Mn2NiZnC (P4/mmm), spins up-up-down by DFT-r2SCAN → largest spin moment on one atom 3.471 μB
UCs2I4Br2 (#139) by DFT-HSE06 → largest spin moment on one atom 1.952 μB
HfMn2S6 (hafnium manganese sulfide) (#164) by DFT-r2SCAN → largest spin moment on one atom 3.289 μB
MgV2O4 (magnesium vanadium oxide) (#141) by DFT-r2SCAN → largest spin moment on one atom 1.562 μB [experiment: ordered moment = 0.7 μB (for V, neutron diffraction)]
RbNa2MnO4 (rubidium sodium manganese oxide) (#82), cell parameters taken from RbNa2ReO4 by DD-r2SCANH → largest spin moment on one atom 1.939 μB
ZrCrSb (Pnma) by DFT (LDA) → largest spin moment on one atom 2.486 μB
MnPtSe4 (manganese platinum selenide) (#12) by DFT-HSE06 → largest spin moment on one atom 3.817 μB